First-principles data

r2SCAN+rVV10 gives HfSiO4(101) (zircon structure) with a W(110) overlayer an equilibrium interface separation d_eq of 2.20 angstrom. HSE06+SOC gives electron carriers in barium lanthanum gallium sulfide BaLaGaS4 (space group P21/m) a thermopower S with 1e+18 carriers/cm³ at 600 K of -520 uV/K, a thermopower S with 1e+19 carriers/cm³ at 600 K of -324 uV/K and a thermopower S with 1e+20 carriers/cm³ at 600 K of -145 uV/K. DFT (r2SCAN) predicts that the Hf-Ti-Rh compound HfTiRh (space group P4/nmm) has a shear modulus G of 73.4 GPa, a Young's modulus of elasticity of 192 GPa, a ν of 0.31, a mass density of 10.8 g cm⁻³, an inverse volume compressibility of 164 GPa and a universal anisotropy factor A_U of 0.20. DFT (r2SCAN) predicts that La3Cu2 (space group P4/mbm) has an ε_1 at 633 nm of -12 and an imaginary permittivity ε″ at 633 nm of 14. vdW-DF3-opt1 gives the tin carbide Sn9C (space group R3m) a formation energy of 0.4 eV/atom. r2SCAN+rVV10 predicts that Ge2SbSe3 (space group P21/m) has an average Bader charge of Ge of 0.59 e, an average Bader charge of Sb of 0.58 e and an average Bader charge of Se of -0.59 e. DFT (r2SCAN) predicts that the Sr-Ag-In compound Sr2AgIn3 (space group Cm) has a volume-normalised absorption cross-section of a small spherical particle in water over 400–700 nm of 18 μm²/μm³ and a volume-normalised absorption cross-section of a small spherical particle in water over 700–1350 nm of 5.2 μm²/μm³. DFT (r2SCAN) predicts that huntite CaMg3(CO3)4 has a frequency of the strongest Raman-active phonon of 1130 cm-1, an area fraction of the most intense Raman line in per cent of 45, a Raman efficiency of the strongest peak of 36 ×10⁻⁹ per cm per sr, a summed Raman efficiency ΣS_i (all peaks) of 80 ×10⁻⁹ per cm per sr and a mean optical dielectric constant of 2.64. DFT (r2SCAN) gives Pd3SbAs (space group C2/m) a d_NN(Pd–As) of 2.45 angstrom and a d_NN(Pd–Sb) of 2.70 angstrom. DFT (r2SCAN) predicts that NaEuPd2Sn4 (space group Amm2) has a μ_Eu of 6.81 μ_B. r2SCAN with HSE06 band edges predicts that a vacancy on the barium sublattice in BaSi2P2 (space group P42mc) (2a site at x = 0, y = 0, z = 0, growth conditions giving the lowest defect formation energy) (remark: further charges may be stable) has a formation energy (charge -2, Fermi level at VBM) of 1.81 eV. DFT (r2SCAN) gives the sodium manganese iron oxide NaMnFeO5 (space group Cmc21) a bulk modulus K of 83 GPa. DFT (r2SCAN) predicts that Zr2ON2 (space group P1) has a computed VBM–CBM gap of 2.1 eV. SOGGA predicts that the Co-Pt compound CoPt3 (space group Pm-3m) has an electronic density of states near the Fermi level (within about 0.4 eV) of 1.370 states/eV per atom, a spin polarization near the Fermi level of -45.82 % and a largest on-site spin moment of 1.964 μ_B. Experiment gives CoPt3 (Pm-3m) an ordered moment of 1.64 μB (for Co, polarized neutron diffraction). DFT (r2SCAN) gives magnesium at an interstitial site in chromium nitride Cr5N6 (space group P63/mcm) (remark: may include the filling of a band) a Mg binding energy (one added atom) of 1.69 eV and an insertion voltage V_ins (one Mg atom added) of 0.85 V. r2SCAN+rVV10 predicts that melt-quenched amorphous (Ta2O5)0.692(La2O3)0.178(SiO2)0.131 (remark: a learned potential made the glass) has a ρ of 7.26 g cm⁻³. DFT (r2SCAN) predicts that the iridium aluminum silicide Ir2Al2Si (space group P-3m1) has a mass density of 10.32 g cm⁻³, a cohesive energy of 6.02 eV/atom and a total density of states (TDOS) at E_F of 0.35 per eV per atom. DFT (r2SCAN) gives CaCF (space group C2/m) a hull distance of 63 meV per atom, a cohesive energy of 5.70 eV/atom and a mass density of 2.67 g cm⁻³. DFT (r2SCAN) predicts that the Sc-Ni-Al compound ScNi5Al4 (space group P4/mmm) has an elastic constant C11 of 192 GPa, an elastic constant C12 of 139 GPa, an elastic constant C13 of 140 GPa, an elastic constant C33 of 222 GPa, an elastic constant C44 of 104 GPa and an elastic constant C66 of 115 GPa. DFT (r2SCAN) gives the iron arsenide Fe5As (space group Cmmm) a ρλ along the worst axis of 13.6 ×10⁻¹⁶ Ω m² and a degree of spin polarization of the current of 56 %. r2SCAN+U predicts that Cu9O2(SeO3)4Cl6 (space group P1) has a magnetic moment per atom of 0.0 μB per atom. DFT (r2SCAN) gives coesite (SiO2) (space group C2/c) a softest optical mode frequency at q = 0 (negative if unstable) of 79.55 cm-1, a mean clamped-ion dielectric constant of 2.538 and a zero-frequency electronic refractive index (directional average) of 1.593. Experimentally, SiO2 (C2/c) has a refractive index of 1.52 (moganite, at 589 nm, mean index). Experimentally, SiO2 (amorphous) has an electronic permittivity of 2.1. r2SCAN with HSE06 band edges predicts that a tungsten substitutional on niobium in gallium niobium oxide GaNbO4 (space group C2/m) (remark: further charges may be stable) has a photoluminescence linewidth at 300 K for recombination of a valence-band hole with the defect in charge state 0 of 0.72 eV. DFT (r2SCAN) predicts that Cu4ScIn3Si4S16 (space group P-4) has a shear modulus G of 21 GPa and a Young's modulus of elasticity of 54 GPa.